DFT results

* TmRbO2 (R-3m): r²SCAN (remark: without LO-TO splitting) highest phonon wavenumber at q = 0 (without LO–TO splitting) 497 cm^-1
* Al3Pd2Y (P6/mmm): PBEsol (remark: without LO-TO splitting) highest phonon wavenumber at q = 0 (without LO–TO splitting) 460 cm^-1
* AlGa2Tl2As5 (I-4m2): PET-OMAD-S (machine-learned potential) (remark: without LO-TO splitting) highest phonon wavenumber at q = 0 (without LO–TO splitting) 344 cm^-1
* NbZn2Ga (P4/mmm), -1.5% uniaxial strain along [100]: HSE06 (remark: without LO-TO splitting) highest phonon wavenumber at q = 0 (without LO–TO splitting) 255 cm^-1
* NiPbF6 (R-3): r2SCAN+U (remark: without LO-TO splitting) highest phonon wavenumber at q = 0 (without LO–TO splitting) 535 cm^-1
* hexagonal La2O3 (P-3m1), -1.5% uniaxial strain along [1-100]: r²SCAN (remark: without LO-TO splitting) highest phonon wavenumber at q = 0 (without LO–TO splitting) 443 cm^-1; vs measured: unstrained La2O3 (P-3m1): highest zone-centre phonon 408 cm⁻¹ (single crystal, Raman spectroscopy)
* Pd4Nb (I4/m): r²SCAN (remark: without LO-TO splitting) highest phonon wavenumber at q = 0 (without LO–TO splitting) 198 cm^-1
* Mg2SrF6 (P-31m): LDA (remark: without LO-TO splitting) highest phonon wavenumber at q = 0 (without LO–TO splitting) 488 cm^-1